First-principles data

C20H14O2 (P-1, #2), carbon vacancy, on the 2i (0.25, 0.27, 0.47) site | DD-RSH-CAM | (1+/0) donor level above the valence band: 0.66 eV | (1+/0) donor level below the conduction band: 4.29 eV
C2H6OSe (P-1) | r²SCAN+rVV10 | calculated bandgap energy: 4.08 eV
RbPbIO6 (P6_322, #182) | r²SCAN | maximum squared thickness-shear coupling factor: 0.0 % | maximum clamped-film piezoelectric constant e31,f: 0.00 C m⁻² | energy-harvesting figure of merit FOM_max: 0 GPa
calcium diiodide (CaI2) (P-3m1, #164), (0001) surface plane | HSE06, as a correction to r²SCAN+rVV10 | surface IP_HSE06: 6.92 eV | depth of the HSE06 conduction band edge below the vacuum level at the most stable surface: 2.56 eV
CsRbMg2Sb2 (P4mm, #99) | HSE06 | calculated bandgap energy: 1.49 eV
In4AlP4As (Imm2, #44), biaxially strained by +3% in the (010) plane, cell otherwise fixed | r²SCAN+D3(BJ) | calculated bandgap energy: 0.88 eV
CaNiSi2 (P6_3/mmc, #194), ε_[0001] = +2%, uniaxial | mTASK | DOS within ~0.2 eV of EF: 0.255 states/eV per atom
Ag2GaAlSe4 (I-42m, #121) | r²SCAN | wavenumber of the lowest-lying optical phonon at the Brillouin zone centre (negative if imaginary): 42.47 cm⁻¹
Sn3As2Te (P-3m1, #164) | PBEsol | ω_log: 11.1 meV | defect-free London length λL: 34 nm | intrinsic coherence length ξ0: 223 nm | Fermi-surface variation of the superconducting energy gap Δ: 27 % | λ × mean-squared phonon energy: 119 meV²
BaCr(PO4)2 (C2/m), at 600 K | r²SCAN+U | lattice component of thermal conductivity (κl): 1.8 W m⁻¹ K⁻¹ | isotopically pure κph: 1.8 W m⁻¹ K⁻¹ | lattice thermal conductivity at a grain size of 100 nm: 1.6 W m⁻¹ K⁻¹ | lattice contribution to the thermal diffusivity: 0.65 mm²/s | CV: 2.73 MJ/(m³ K) | heat-capacity-weighted anharmonic linewidth (% of frequency): 5.0
rhombohedral ScCuO2, ε_[0001] = -3.6%, uniaxial | r²SCAN | volume: 12.7 Å3/atom; vs experiment: unstrained ScCuO2 (R-3m): volume = 12.75 Å³/atom (diffraction)
ZrReS4 (C2/m), sheet, 1 layer | rVV10 | cleavage energy Ecl: 0.44 J/m2
Sr3Ag3In8 (Immm, #71) | r²SCAN | free-carrier plasma energy without interband screening: 3.82 eV | minimum principal-axis bare plasma energy ħω_p,min: 3.34 eV | position of the lowest plasmon resonance: 10.71 eV | plasmonic quality factor −ε1/ε2 at 633 nm: 0.18 | opaque-surface solar absorptance α_sol: 37 % | visible transmittance T_vis at a film thickness of 10 nm: 19 %
NaCdTeI (R3m, #160) | r²SCAN | volume: 32.2 Å3/atom
HfFeSn (Cmcm, #63) | r²SCAN | magnitude of the spin contribution to the hafnium magnetic moment in the presence of SOC: 0.29 Bohr magnetons | magnitude of the spin contribution to the iron magnetic moment in the presence of SOC: 2.27 Bohr magnetons
dilead trioxide (Pb2O3) (P2_1/c, #14), fluorine substitutional on oxygen, position 4e, fractional coordinates 0.37, 0.13, 0.76, with the crystal's decomposition phases as atomic reservoirs | r²SCAN with HSE06 band edges (remark: further charges may be stable) | ΔHf (EF = E_VBM + Eg/2): 0.33 eV
CrRu2(100) surface (Pnma, #62), film thickness 10.3 Å | r²SCAN | mean NN distance: 2.444 Å | slab thickness d between the centres of the outermost atoms: 9.621 Å | minimum distance between any two atoms: 2.341 Å
LaFePoO6 (P-31c, #163) | r²SCAN+U | conduction-band density-of-states effective mass: 1.2 m₀ | conduction band effective density of states Nc at 300 K: 3.4e+19 cm⁻³ | energy separation to the next conduction band of the same spin: 0.04 eV | hole effective mass mh*: 6.4 m₀ | valence-band density-of-states effective mass: 8.9 m₀ | Nv at 300 K: 6.6e+20 cm⁻³
Cs2MnSnBr6 (Fm-3m, #225) | r²SCAN+U+rVV10 | 5p orbital population per Cs atom (occupied states): 6.0 | cesium 5p band centre (filled states only, valence band top at zero): -7.88 eV | 3d orbital population per Mn atom (occupied states): 5.2 | manganese 3d band centre (filled states only, valence band top at zero): -3.95 eV | 5s orbital population per Sn atom (occupied states): 1.9 | tin 5s band centre (filled states only, valence band top at zero): -5.19 eV
MgCdZnO3 (P-3m1, #164), under uniaxial strain of -3% in the [0001] direction, other dimensions fixed | r²SCAN | wavenumber of the lowest-lying optical phonon at the Brillouin zone centre (negative if imaginary): 67.30 cm⁻¹ | ⟨ε∞⟩: 4.364 | static refractive index n(0) averaged over directions: 2.089
La3Pd13B2 (P6/mmm, #191) | r²SCAN | optical reflectivity R at 450 nm: 54 % | optical reflectivity R at 550 nm: 55 % | optical reflectivity R at 633 nm: 55 % | optical reflectivity R at 650 nm: 55 %
Mg5SeS4 (I4/mmm), interstitial S, in the growth that favours it most | r²SCAN with HSE06 band edges | ΔHf (EF = E_VBM + Eg/2): 2.62 eV
Na2Li9MgGeV11O36 (P1) | r²SCAN | density: 2.94 g/cc | energy relative to competing phases: 24 meV/atom | cohesive energy Ec: 5.40 eV/atom
a-MgO–GaAs interface | dielectric-dependent PBE0 (remark: a learned potential made the glass; this method failed its lab check) | calculated forbidden gap width of the dielectric: 5.660 eV
K3Nd2HoO6 (C2/m, #12) | r²SCAN (remark: 4f levels left out) | energy above the convex hull: 7 meV/atom | density: 5.40 g/cc
W7MoSe16 (P-6m2, #187), niobium substitutional on molybdenum | r²SCAN+rVV10 with HSE06 band edges | (0/1-) acceptor level above the valence band: 0.09 eV | (0/1-) acceptor level below the conduction band: 1.39 eV
MgZr3 (P4/mmm) | r²SCAN (remark: metallic, and in good metals electrons carry most of the heat) | bulk/shear modulus ratio: 2.03 | longitudinal speed of sound: 4.82 km/s | shear wave velocity: 2.63 km/s | average sound velocity: 2.93 km/s | Debye temp.: 306 K | minimum lattice contribution to the thermal conductivity: 0.69 W m⁻¹ K⁻¹
CsKPtP2 (Cmcm, #63) | HSE06 | calculated lowest direct bandgap: 1.61 eV | bandgap calculated with spin–orbit coupling (SOC): 1.48 eV | calculated minimum vertical band gap in the presence of SOC: 1.59 eV
Hf3Zr3AlSb2 (P-62m, #189) | r²SCAN | Zr NQCC (absolute value): 34.7 MHz | max. NQR freq. (Zr): 10.1 MHz | Vzz at the Al nucleus: -2.14 ×10²¹ V/m² | Al-site field-gradient asymmetry parameter: 0.00 | Al NQCC (absolute value): 7.58 MHz | max. NQR freq. (Al): 2.27 MHz
Hg3Zn5S6Se2 (P3m1), neutral Se vacancy (site 1 of 2), 48-atom cell | HSE06 | calculated largest gap near EF: 1.255 eV | calculated E_LUMO − E_HOMO: 1.255 eV
Li2AgSb (F-43m) | r²SCAN+rVV10 | density: 5.66 g/cc | energy relative to competing phases: 1 meV/atom | cohesive energy Ec: 2.79 eV/atom
Zn2Ge2As3P (C2, #5) | r²SCAN | conduction-band density-of-states effective mass: 0.080 m₀ | conduction band effective density of states Nc at 300 K: 5.7e+17 cm⁻³ | CB1–CB2 separation: 0.51 eV | hole effective mass mh*: 0.34 m₀ | valence-band density-of-states effective mass: 0.45 m₀ | Nv at 300 K: 7.5e+18 cm⁻³